First-principles data

AlCuLi₂P₂ [I4̄2d, No. 122] by r²SCAN+rVV10 -> formation energy per atom -0.64 eV/atom
zinc blende CdS by revPBE+D3(BJ) -> formation energy per atom -0.70 eV/atom; vs lab value: formation enthalpy -148 kJ/mol (at 298 K, by oxide melt solution calorimetry)
CaF₄H₂ [Fddd, No. 70] by r2SCAN -> formation energy per atom -2.80 eV/atom
B₂CCo₂Lu [I4/mmm, No. 139] by r2SCAN -> formation energy per atom -0.42 eV/atom
CaSn₂ [P3̄m1, No. 164] by r2SCAN -> formation energy per atom -0.49 eV/atom
low-temperature triclinic IrTe₂ by r²SCAN+rVV10 -> formation energy per atom -0.31 eV/atom
Si₃Ta₃W₂ [P6₃/mcm, No. 193] by PBE -> formation energy per atom -0.39 eV/atom
Mo₃Ni [Pm3̄m, No. 221] by PBEsol -> formation energy per atom 0.10 eV/atom
Ba2SbCl [R-3m] by r²SCAN+rVV10 -> formation energy per atom -1.93 eV/atom
TaTi2C2N [P-3m1] by PBE (remark: doubtful: it includes the strain energy of another functional's geometry) -> formation energy per atom -1.16 eV/atom
AlLu₃Pt₃Si₂ [P6̄2m, No. 189] by PBE -> formation energy per atom -1.12 eV/atom
Li2ZnTiO4 [P2/m] by HSE06 -> formation energy per atom -2.37 eV/atom
Ag₂BaGeS₄ [I4̄2m, No. 121] by r2SCAN -> formation energy per atom -0.93 eV/atom
Fe₂RuTa [F4̄3m, No. 216] by r2SCAN -> formation energy per atom -0.15 eV/atom
BiAlO3 [P4mm] by r2SCAN -> formation energy per atom -2.27 eV/atom
Cu₃LiZn₂ [P3̄m1, No. 164] by r2SCAN -> formation energy per atom -0.10 eV/atom
CsMgBr3 [P63/mmc] by LDA -> formation energy per atom -1.70 eV/atom
O₂Tc [P4₂/mnm, No. 136] by r2SCAN -> formation energy per atom -1.67 eV/atom; vs lab value: O2Tc (P21/c): formation enthalpy -103.4 kcal/mol, or -1.495 eV/atom (298 K)
RbInSn2F6 [Fm-3m] by r²SCAN+rVV10 -> formation energy per atom -2.27 eV/atom
EuGd₂O₄ [Cmcm, No. 63] by PBE -> formation energy per atom -3.22 eV/atom
GaInO₃ [R3c, No. 161], no spin by r²SCAN+U -> formation energy per atom -2.02 eV/atom
Ge₄Sr [I4/mmm, No. 139] by r2SCAN -> formation energy per atom -0.17 eV/atom
AlBi₈Ga₇ [P4̄m2, No. 115] by PBE (remark: doubtful: it includes the strain energy of another functional's geometry) -> formation energy per atom 0.04 eV/atom
NbV₃ [Fm3̄m, No. 225] by PET-OMAD-S (machine-learned potential) -> formation energy per atom 0.05 eV/atom
AuBrO [P2₁/c, No. 14] by r²SCAN+D4 -> formation energy per atom -0.14 eV/atom
trirutile Fe₂O₆Te by r²SCAN+rVV10 -> formation energy per atom -1.49 eV/atom
CsP [P2₁2₁2₁, No. 19] by r²SCAN+rVV10 -> formation energy per atom -0.57 eV/atom
BaMnO₂ [Cmce, No. 64] by r²SCAN+U -> formation energy per atom -2.43 eV/atom
Be₂GePd₂ [I4/mmm, No. 139] by r2SCAN -> formation energy per atom -0.22 eV/atom
Lu6O7S2 [R-3] by r2SCAN -> formation energy per atom -3.51 eV/atom
trirutile F₆FeLiNi [P4₂nm, No. 102] by PBE -> formation energy per atom -2.21 eV/atom
Ba₂NiO₆Os [Fm3̄m, No. 225] by r2SCAN -> formation energy per atom -2.06 eV/atom